With GGA-PBEsol, we obtain for 3C-silicon carbide [No. 216] (P = 4 GPa) a bulk modulus K of 237 GPa. In experiments on SiC (β (cubic), F-43m) at ambient pressure, the bulk modulus is 224 GPa.
With r²SCAN+rVV10, we obtain for magnesium metaborate (MgB2O4) [No. 2] a bulk modulus K of 77 GPa.
Calculations on NaCl-type tin monophosphide with r²SCAN yield a bulk modulus K of 82 GPa.
With optB88-vdW, we obtain for wurtzite cadmium telluride a bulk modulus K of 37 GPa. Experimentally, CdTe (zincblende, F-43m) has a bulk modulus of 42 GPa (powder, high-pressure XRD).
Calculations on ordered K1.75Na0.25S [No. 215] with PET-OMAD-S (machine-learned potential) yield a bulk modulus K of 21 GPa.
Calculations on rock-salt scandium mononitride with GGA-PBEsol yield a bulk modulus K of 214 GPa. In experiments on it, the bulk modulus is 221 GPa (powder, synchrotron XRD in a diamond anvil cell to 53.9 GPa).
With r²SCAN, we obtain for zircon-type hafnium orthosilicate a bulk modulus K of 237 GPa.
Calculations on L10 AuCu [No. 123] (P = 12 GPa) with GGA-PBEsol yield a bulk modulus K of 233 GPa. Measurements on AuCu (alloy, Fm-3m) at ambient pressure find a bulk modulus of 163 GPa ((C11+2C12)/3 from measured elastic constants).
With GGA-PBE, we obtain for bcc tungsten a bulk modulus K of 309 GPa. In the lab, W (Im-3m) shows a bulk modulus of 311 GPa (bcc).
With r²SCAN, we obtain for Al4Ca [No. 139] a bulk modulus K of 60 GPa.
With r²SCAN, we obtain for GeO5SrTi [No. 9] a bulk modulus K of 114 GPa.
With r²SCAN+rVV10, we obtain for Hg2O4U [No. 10] a bulk modulus K of 45 GPa.
Calculations on LiNi2Sn [Fm-3m] with r²SCAN yield a bulk modulus K of 124 GPa.
With r²SCAN+U, we obtain for CoFeO2(OH)2 [Pm] a bulk modulus K of 159 GPa.
Calculations on CuGeMn [No. 156] with r²SCAN yield a bulk modulus K of 96 GPa.
Calculations on AlBN2 [Cm] (-0.5% biaxial strain in the (001) plane) with rev-vdW-DF2 yield a bulk modulus K of 222 GPa.